Calculated properties

compound; space group; system; functional; remark; mean atomic volume [Å^3/atom]; measured
Nb3CN2; Amm2; -; MACE-MPA-0 (machine-learned potential); -; 12; -
ZnKRbF4; I4mm; -; r2SCAN meta-GGA; -; 16; -
ZnMgPI; Pmm2; -; MACE-MPA-0 (machine-learned potential); -; 29; -
Pb2SrBaSe4; P2/m; -; r2SCAN meta-GGA; -; 32; -
CuBa2SbO6; Fm-3m; -; r2SCAN+U; -; 13; -
Zr2VMn3; P63/mmc; -; r2SCAN meta-GGA; -; 17; -
C15 V2Ta; Fd-3m; -; r2SCAN+rVV10; -; 15; volume = 15.29 Å³/atom (diffraction)
CrMgP2O7; P-1; -; r2SCAN+U; -; 11; -
PdV2; P4/nmm; at 6 GPa; r2SCAN-L; -; 14; -
Al2In2P3As; R3m; +1.5% biaxial strain in the (0001) plane; GFN1-xTB (tight binding); -; 24; -
BiZr2As; R-3m; -; r2SCAN meta-GGA; -; 23; -
HfSe3; Cmcm; at 1 GPa; r2SCAN+D3(BJ); doubtful; 23; -
Co6RhRu3; P3m1; -; r2SCAN meta-GGA; doubtful; 12; -
La6Tl4AlGa; C2/m; -; HSE06 hybrid DFT; -; 30; -
ordered Cs0.4Rb0.6H; C2/m; -; r2SCAN+rVV10; -; 29; -
Ga2In4Ca; Cmmm; -; r2SCAN meta-GGA; -; 25; -
YB6; Pm-3m; -; DFT-LDA; -; 9; -
Pb2Mo(PO4)(P2O7); P21/c; -; r2SCAN+U; -; 14; volume = 13.40 Å³/atom (294 K, diffraction)
Sb2AsS2; C2/m; at 2 GPa; HSE06+D3(BJ); -; 22; Sb2AsS2 (C2/m) at ambient pressure: volume = 24.04 Å³/atom (diffraction)
Fr2YCuBr6; Fm-3m; -; r2SCAN+rVV10; -; 33; -
CuPt4Ba2As3; P-4m2; -; r2SCAN meta-GGA; -; 21; -
CdZr2; I4/mmm; -; HSE06 hybrid DFT; -; 22; -
CaPdIn2; Cmcm; -; r2SCAN meta-GGA; -; 23; -
Zr7In3; C2/m; -; r2SCAN meta-GGA; -; 22; -
ZnPt2LaSi; P4/nmm; -; r2SCAN meta-GGA; -; 19; -
AlKGeO4; I-4; -; SOGGA11; -; 18; -
AuYLa2Te5; Cmc21; -; r2SCAN+rVV10; -; 31; -
Zn2Hg2Se3Te; Cm; +2.4% biaxial strain in the (001) plane; Stillinger-Weber (force field); -; 27; -
BaMnP2O8; P-3; -; r2SCAN+U; -; 13; -
CuNiN; P4/nmm; at 12 GPa; HSE06 hybrid DFT; doubtful: it relaxed to a cell whose proportions differ from the given one's by over 8%; 9; -
YLaCa2; P4mm; -; PET-OMat-S (machine-learned potential); -; 38; -
RaBaCuScO3Te; P4/nmm; -; r2SCAN+rVV10; -; 19; -